alpha-Ga2O3 in R-3c | first-order quasi-harmonic phonons in HSE06 (with r2SCAN's k-mesh correction) | quasi-harmonic atomic volume at room temperature (HSE06) 9.74 Å^3/atom | proportion of the positive thermal expansion contribution cancelled by negative-Grüneisen phonons at room temperature in HSE06 0.00 % [experimental value: Ga2O3 (C2/m): volume = 10.44 Å³/atom (273 K, diffraction)]